Calculated properties

| crystal | symmetry | system | measured | method | remark | result |
|---|---|---|---|---|---|---|
| lithium strontium phosphide (LiSrP) | P-62m | - | - | PET-OMat-S (machine-learned potential) | - | volume 22.5 Å³ per atom |
| potassium lithium iron germanide (KLi<sub>2</sub>Fe<sub>6</sub>Ge<sub>4</sub>) | P6/mmm | - | - | r²SCAN | - | largest atomic moment 2.49 μB; magnetisation 0.00 T; size of the spin polarisation at Fermi level 0.0 %; lead of parallel spins over the best other order -47 meV per magnetic atom |
| Tl<sub>3</sub>SbS<sub>3</sub> | R3m | - | - | r2SCAN+rVV10 | - | density 7.02 g/cm³; energy above competing phases 134 meV/atom; cohesive energy 3.02 eV/atom |
| CoCuAl2 | Fm-3m | on the lattice of RhCuAl2 | - | PBEsol | - | density of states within about 0.2 eV of the Fermi level 0.556 states/eV per atom; mean Fermi velocity 5.254 10⁵ m/s; largest spin moment on one atom 0.000 μB; Drude plasma energy (mean over directions) 5.909 eV; resistivity times mean free path, ρλ (mean over directions) 8.264 10⁻¹⁶ Ω m² |
| AlB2-type yttrium diboride | - | at 12 GPa | - | PBEsol | without LO-TO splitting | highest zone-center phonon frequency 697 cm⁻¹ |
| copper oxide (Cu<sub>3</sub>O<sub>4</sub>) | P2<sub>1</sub>/c | - | - | a test of r2SCAN's magnetic order (no splitting calculated) | - | mean altermagnetic splitting in HSE06 0.000 eV |
| perovskite potassium magnesium hydride | - | - | - | PBEsol | without LO-TO splitting | highest zone-center phonon frequency 1213 cm⁻¹ |
| ZnSiN2 | R-3m | - | - | PBEsol | - | elastic constant C13 103.4 GPa; elastic constant C33 502.8 GPa; elastic constant C44 65.18 GPa; Poisson's ratio (Hill average) 0.285; longitudinal speed of sound in a polycrystal 8.448 km/s; transverse speed of sound in a polycrystal 4.632 km/s |
| HoB<sub>2</sub>C<sub>2</sub> | P4/mbm | - | - | PBEsol, quasi-harmonic to first order | - | mean linear thermal expansion at 300 K by PBEsol 6.2 10⁻⁶/K; mean linear thermal expansion from 300 to 1000 K by PBEsol 7.7 10⁻⁶/K; mean Grüneisen parameter at 300 K by PBEsol 1.24 |
| BaB<sub>2</sub>ZrO<sub>6</sub> | R-3 | -3% biaxial strain in the (0001) plane | - | PBEsol | - | strain normal to the (0001) plane 5.469 % |
| Cr3Si-type Nb<sub>3</sub>Sb | - | - | highest zone-centre phonon = 257 cm⁻¹ (single crystal, 283 K, Raman scattering) | PBE | without LO-TO splitting | highest zone-center phonon frequency 234 cm⁻¹ |
| β-trilithium nitride | - | - | Li3N (P6/mmm): volume = 11.36 Å³/atom (diffraction) | PBEsol | - | volume 8.4 Å³ per atom |
| K-Hg compound KHg<sub>2</sub> | P6/mmm | - | KHg2 (Imma): band gap = 0 eV (a metal, no gap) | r²SCAN | - | theoretical band gap 0.00 eV |
| Ta3Cr2NiSi3 | Amm2 | - | - | PBE | - | formation energy -0.54 eV per atom |
| CdPbSnSe3 | P3m1 | - | - | PBEsol | - | lowest optical phonon at the zone centre (negative if imaginary) 55.37 cm⁻¹ |
| cerium telluride (Ce<sub>3</sub>Te<sub>4</sub>) | I-43d | - | - | a learned potential, quasi-harmonic to first order, on a structure that the potential relaxed and DFT didn't | - | thermal expansion along c at 300 K by a learned potential 14.4 10⁻⁶/K |